DFT results

* In2CTe (I-42d): Boltzmann equation in r2SCAN relative coherence contribution to the lattice thermal conductivity at 300 K (BTE, r2SCAN) 1.29 %, κL anisotropy (max/min) at 300 K from the r²SCAN phonon BTE 1.04, r2SCAN BTE phonon thermal conductivity κph in the direction of poorest heat conduction at 300 K 7.24 W/(m K), mode-averaged phonon linewidth normalized by frequency at 300 K with the r2SCAN meta-GGA 0.6 %, Tr(κL)/3 (r2SCAN, T = 300 K) 7.44 W/(m K)
* Re2 S3 Se1 (Imm2, No. 44): Boltzmann equation in r2SCAN relative coherence contribution to the lattice thermal conductivity at 300 K (BTE, r2SCAN) 0.00 %, maximum-to-minimum directional phonon thermal conductivity ratio at 300 K from vdW-corrected r²SCAN 1.1, r2SCAN BTE phonon thermal conductivity κph in the direction of poorest heat conduction at 300 K 21.88 W/(m K), average frequency-normalised phonon broadening at 300 K from r2SCAN including dispersion interactions 0.2 %, r2SCAN BTE lattice thermal conductivity at 300 K, averaged over x, y and z 22.88 W/(m K)
* β-ZnP2: Boltzmann equation in r2SCAN relative coherence contribution to the lattice thermal conductivity at 300 K (BTE, r2SCAN) 0.84 %, κL anisotropy (max/min) at 300 K from the r²SCAN phonon BTE 1.19, lattice thermal conductivity along the least conductive direction at 300 K (r2SCAN) 17.2 W/(m K), r2SCAN Boltzmann-equation mean phonon linewidth relative to frequency at 300 K 0.86 %, r2SCAN BTE lattice thermal conductivity at 300 K, averaged over x, y and z 18.49 W/(m K) [lab value: ZnP2 (P41212): thermal conductivity 14 W/(m K) (single crystal, 300 K)]
* chalcopyrite LiGaTe2: Boltzmann equation in r2SCAN relative coherence contribution to the lattice thermal conductivity at 300 K (BTE, r2SCAN) 1.29 %, κL anisotropy (max/min) at 300 K from the r²SCAN phonon BTE 1.42, r2SCAN BTE phonon thermal conductivity κph in the direction of poorest heat conduction at 300 K 5.76 W/(m K), r2SCAN Boltzmann-equation mean phonon linewidth relative to frequency at 300 K 1.06 %, r2SCAN BTE lattice thermal conductivity at 300 K, averaged over x, y and z 6.57 W/(m K), r2SCAN orientationally averaged lattice thermal conductivity κ_lat for 20 nm grains at 300 K 1.5 W/(m K)
* Mg3 S4 V1 (R-3m, No. 166): Boltzmann equation in r2SCAN+rVV10 relative coherence contribution to the lattice thermal conductivity at 300 K (BTE, r2SCAN) 3.78 %, r2SCAN Boltzmann-equation mean phonon linewidth relative to frequency at 300 K 1.10 %
* Be1 Se4 Zn3 (R3m, No. 160): Boltzmann equation in r2SCAN relative coherence contribution to the lattice thermal conductivity at 300 K (BTE, r2SCAN) 1.46 %, κL anisotropy (max/min) at 300 K from the r²SCAN phonon BTE 1.15, r2SCAN BTE phonon thermal conductivity κph in the direction of poorest heat conduction at 300 K 14.12 W/(m K), r2SCAN Boltzmann-equation mean phonon linewidth relative to frequency at 300 K 1.18 %, Tr(κL)/3 (r2SCAN, T = 300 K) 15.5 W/(m K)
* ZnSb2 (C2/c): Boltzmann equation in r2SCAN relative coherence contribution to the lattice thermal conductivity at 300 K (BTE, r2SCAN) 2.85 %, r2SCAN Boltzmann-equation mean phonon linewidth relative to frequency at 300 K 0.92 %
* As4 Fe1 (C2/m, No. 12): Boltzmann equation in r2SCAN relative coherence contribution to the lattice thermal conductivity at 300 K (BTE, r2SCAN) 0.18 %, κL anisotropy (max/min) at 300 K from the r²SCAN phonon BTE 1.41, r2SCAN BTE phonon thermal conductivity κph in the direction of poorest heat conduction at 300 K 20.56 W/(m K), r2SCAN Boltzmann-equation mean phonon linewidth relative to frequency at 300 K 0.31 %, Tr(κL)/3 (r2SCAN, T = 300 K) 25.2 W/(m K)